First-principles data

Q: What does r2SCAN+rVV10 give for monoclinic C16H14N4 [#14]?
A: The calculated band-gap energy is 1.75 eV.

Q: What does HSE06 give for orthorhombic KGaH2 [#62]?
A: The calculated band-gap energy is 2.30 eV.

Task: estimate the HSE06 result for monoclinic Sr9La6Al6Re2Tc2O35 [#12].
Answer: calculated band-gap energy 2.39 eV

Q: What does r2SCAN+rVV10 give for AlTa4S8 [F-43m]?
A: The calculated band-gap energy is 0.00 eV.

Task: estimate the HSE06+D3(BJ) result for trigonal Sn3SSe5 [#156].
Answer: calculated band-gap energy 1.29 eV
Experiment gives Sn3SSe5 (alloy, P-3m1) an optical gap of 1.41 eV (300 K, piezoreflectance).

Q: What does HSE06 give for monoclinic Ba2Ga4Te3Se5 [#6]?
A: The calculated band-gap energy is 2.11 eV.

Task: estimate the DD-PBE0 result for orthorhombic ordered Mg0.25Zn0.75O [#25].
Answer: calculated band-gap energy 3.70 eV
In experiments on Mg0.25Zn0.75O (alloy, P63mc), the band gap is 3.83 eV (film, optical absorption).

Task: estimate the HSE06 result for Pa4NpO10 [R-3m].
Answer: calculated band-gap energy 0.39 eV

Task: estimate the PBEsol result for rhombohedral AlFeO3 [#161] (remark: not the ground state).
Answer: calculated band-gap energy 0.19 eV

Q: What does r²SCAN give for tetragonal ordered Ba0.8Ca0.2F2 [#87]?
A: The calculated band-gap energy is 7.34 eV.

Q: What does HSEsol give for orthorhombic MoInO4 [#65]?
A: The calculated band-gap energy is 1.87 eV.

Q: What does PBEsol+U+SOC give for tetragonal GdSn3 [#123] (under uniaxial strain of -1.5% in the [110] direction, other dimensions fixed)?
A: The calculated band-gap energy is 0.00 eV.

Task: estimate the r2SCAN+rVV10 result for monoclinic PtS2F2 [#12] (pressure: 4.5 GPa).
Answer: calculated band-gap energy 0.00 eV

Q: What does HSE06 give for monoclinic Mg2FeWO6 [#14]?
A: The calculated band-gap energy is 2.34 eV.

Q: What does HSE06 give for monoclinic CaMg2Ga2N4 [#8] (in the CaMg2Al2N4 lattice)?
A: The calculated band-gap energy is 3.12 eV.

Q: What does r2SCAN+rVV10 give for Co2PdSe4 [P1] (P1 order)?
A: The calculated band-gap energy is 0.00 eV.